Calculated properties

Q: What does r2SCAN give for a self-trapped electron polaron in cesium rubidium cadmium hydride (CsRb2CdH5) in #140 (remark: no self-trapped carrier was found)?
A: The self-trapping energy EST is 0.00 eV.

Task: estimate the r2SCAN result for Li3AlF6 in Pna21.
Answer: shortest Al–F distance 1.79 Å and shortest Li–F distance 1.86 Å

Task: estimate the r2SCAN+rVV10 result for a self-trapped electron polaron in Ge2SiS4 in #14.
Answer: self-trapping energy EST 0.52 eV, level depth from the CBM (E_CBM − E) 1.52 eV and distortion energy E_dist 1.00 eV

Task: estimate the r2SCAN result for the Sc-Mg-Rh-Cu compound ScMgRhCu in #216.
Answer: absorption cross section per particle volume (C_abs/V) for a small sphere immersed in water, 400 to 700 nm 24 μm²/μm³ and absorption cross section per particle volume (C_abs/V) for a small sphere immersed in water, 700 to 1350 nm 5.5 μm²/μm³

Q: What does r2SCAN give for Ag2HgSiSe2Te2 in #6 (uniaxially strained by -2.4% along [001])?
A: The unit-cell parameter a is 7.410 Å, the cell length b is 8.746 Å, the lattice parameter c is 7.362 Å, the crystal density is 6.284 g/cm³, the mean nearest-neighbour distance is 2.493 Å and the shortest Si–X distance (X in the first shell) is 2.282 Å.

Task: estimate the r2SCAN+rVV10 result for monolayer GaS stacked on monolayer MgAl2S4.
Answer: interface binding energy 12.40 meV Å⁻², interlayer distance 3.529 Å and dipole-induced potential step at the interface 0.03 eV

Q: What does HSE06 give for the Sc-La-In-Sn compound ScLaInSn in #216?
A: The average DOS within approximately ±0.2 eV of the Fermi level is 0.702 states/eV per atom and the average band velocity magnitude at EF is 4.579 10⁵ m/s.

Task: estimate the HSE06 result for the Au-Bi compound Au5Bi in #65.
Answer: calculated band gap including spin-orbit coupling 0.00 eV

Q: What does r2SCAN give for yttrium niobium cobalt antimonide (YNbCo2Sb2) in #31?
A: The stiffness coefficient c11 is 231 GPa, the stiffness coefficient c12 is 94.7 GPa, the stiffness coefficient c13 is 60.3 GPa, the stiffness coefficient c22 is 202 GPa, the stiffness coefficient c23 is 56.6 GPa and the stiffness coefficient c33 is 261 GPa.

Task: estimate the r2SCAN result for thulium aluminum silicide (TmAlSi) in #63.
Answer: absorption cross section per particle volume (C_abs/V) for a small sphere immersed in water, 400 to 700 nm 11 μm²/μm³ and absorption cross section per particle volume (C_abs/V) for a small sphere immersed in water, 700 to 1350 nm 4.3 μm²/μm³

Task: estimate the r2SCAN+rVV10 result for BaLaBr5 in C2/c.
Answer: average QTAIM atomic volume of Ba 27.9 Å³, average QTAIM atomic volume of La 20.9 Å³ and average QTAIM atomic volume of Br 34.6 Å³

Task: estimate the r2SCAN with HSE06 band edges result for Nb on Zr's site in La2Zr2O7 in C2/m.
Answer: ZPL position for hole capture by a center of charge 0 4.54 eV, E_rel (h⁺ capture at q = 0) 1.17 eV, mean phonon energy of the q → q + 1 hole-capture transition with q = 0 77 meV, lower bound on the Huang–Rhys factor S for hole capture in charge state 0 15.1 and emission peak energy for radiative hole capture in charge state 0 3.37 eV

Task: estimate the r2SCAN result for a (001)-oriented surface of barium aluminum tin silicide (Ba3Al2SnSi) in #44 (outermost layer Ba, subsurface Si and, on the other side, outermost layer Ba, subsurface Sn).
Answer: mean surface excess energy per unit area 0.32 J/m2 and tensile surface stress averaged over both faces and all in-plane directions 0.8 N/m

Measurements on Bi2TeSe2 (R-3m) find a formation enthalpy of -128 kJ/mol.
Q: What does r2SCAN+rVV10 give for Bi2TeSe2 in #160?
A: The formation energy from the elements is -0.39 eV atom⁻¹.

Q: What does r2SCAN give for a (011)-oriented surface of Sm-Mg-Ga compound Sm3Mg4Ga4 in #71?
A: The E_vac − EF is 3.15 eV.

When ZnGaGeN3 (alloy, P63mc) is measured, the band gap is 3.03 eV (diffuse reflectance).
Task: estimate the HSE06 result for ZnGaGeN3 in #3 (treated as non-magnetic).
Answer: calculated minimum direct energy gap 2.11 eV and crystal density 6.07 g/cm³

Task: estimate the r2SCAN result for strontium copper phosphide (SrCu2P2) in #129.
Answer: average Bader charge of Sr 1.41 e, average Bader charge of Cu 0.16 e and average Bader charge of P -0.86 e

Q: What does DD-RSH-CAM give for hydrogen in an interstitial position (H_i) in indium aluminum phosphide (InAl2P3) in #9?
A: The trap level Et − Ev (+/-) is 1.49 eV and the trap depth Ec − Et (+/-) is 0.97 eV.

Task: estimate the r2SCAN result for the Sc-Ni compound Sc5Ni3 in #193.
Answer: Ni-site Vzz -1.53 ×10²¹ V/m², EFG asymmetry parameter η at the Ni site 0.95, unsigned quadrupole coupling constant (QCC) of Ni 6.00 MHz and max. NQR freq. (Ni) 3.42 MHz

Task: estimate the r2SCAN result for the Ti-Mn-Al compound Ti4Mn3Al in #123.
Answer: Ti 3d contribution to N(EF) in states per eV per Ti atom 0.48, Mn 3d contribution to N(EF) in states per eV per Mn atom 0.51 and Al 3p contribution to N(EF) in states per eV per Al atom 0.15

Q: What does r2SCAN give for magnesium cadmium zinc sulfide (MgCdZnS3) in #160?
A: The lowest zone-center optical phonon frequency (negative if imaginary) is 45.00 cm^-1, the average ε∞ is 4.818, the static refractive index n(0) averaged over directions is 2.195 and the ne − no is -0.005.

Task: estimate the r2SCAN result for calcium aluminum germanide (CaAlGe) in #62.
Answer: mean imaginary part of the interband dielectric function from 800 to 2500 nm 23

Task: estimate the r2SCAN result for hollandite-type BaRu6O12.
Answer: logarithmic derivative of the magnetic moment with respect to volume 1.01 and K 148 GPa

Task: estimate the r2SCAN result for a neutral lanthanum-site vacancy (VLa) in lanthanum zirconium sulfide (La2ZrS5) in #62.
Answer: change in total cell magnetization due to one vacancy 0.00 μ_B

Q: What does r2SCAN+D3(BJ)-ATM give for ordered Zr0.75Ti0.25O2 in #215 (under biaxial strain of +1.6% in the (001) plane)?
A: The average volume per atom is 11.1 A^3/atom.

Task: estimate the r2SCAN result for silver copper selenide (AgCu2Se3) in #9.
Answer: Ag 4d contribution to N(EF) in states per eV per Ag atom 0.31, Cu 3d contribution to N(EF) in states per eV per Cu atom 0.58 and Se 4p contribution to N(EF) in states per eV per Se atom 1.07

Task: estimate the r2SCAN+rVV10 with HSE06 band edges result for hydrogen in an interstitial position (H_i) in sulvanite-type Cu3TaTe4.
Answer: ZPL position for hole capture by a center of charge -1 0.90 eV, E_rel (h⁺ capture at q = -1) 0.14 eV, mean phonon energy of the q → q + 1 hole-capture transition with q = -1 17 meV, lower bound on the Huang–Rhys factor S for hole capture in charge state -1 8.3, classical barrier for nonradiative hole capture in charge state -1 1.07 eV and emission peak energy for radiative hole capture in charge state -1 0.76 eV

Q: What does r2SCAN with HSE06 band edges give for thulium incorporated on the calcium sublattice (TmCa) in calcium scandium titanium oxide (CaSc2TiO6) in #146 (remark: further charges may be stable)?
A: The emission FWHM at room temperature for hole capture in charge state 0 is 0.64 eV.

Task: estimate the WC result for the Mg-Sc-Sn compound Mg2ScSn in #123 (under biaxial strain of +2.4% in the (001) plane, other dimensions fixed).
Answer: lowest zone-center optical phonon frequency (negative if imaginary) 139.2 cm^-1

Q: What does r2SCAN give for the Sr-Au-Zn-In compound SrAuZn2In in #44?
A: The formation energy from the elements is -0.46 eV atom⁻¹.

Task: estimate the r2SCAN result for titanium gallium carbide (Ti4GaC2) in #63.
Answer: average QTAIM atomic volume of Ti 10.2 Å³, average QTAIM atomic volume of Ga 22.5 Å³ and average QTAIM atomic volume of C 13.8 Å³

Task: estimate the r2SCAN result for a (001)-oriented surface of erbium palladium phosphide (ErPdP) in #62 (outermost layer Pd, subsurface P).
Answer: E_vac − EF 3.77 eV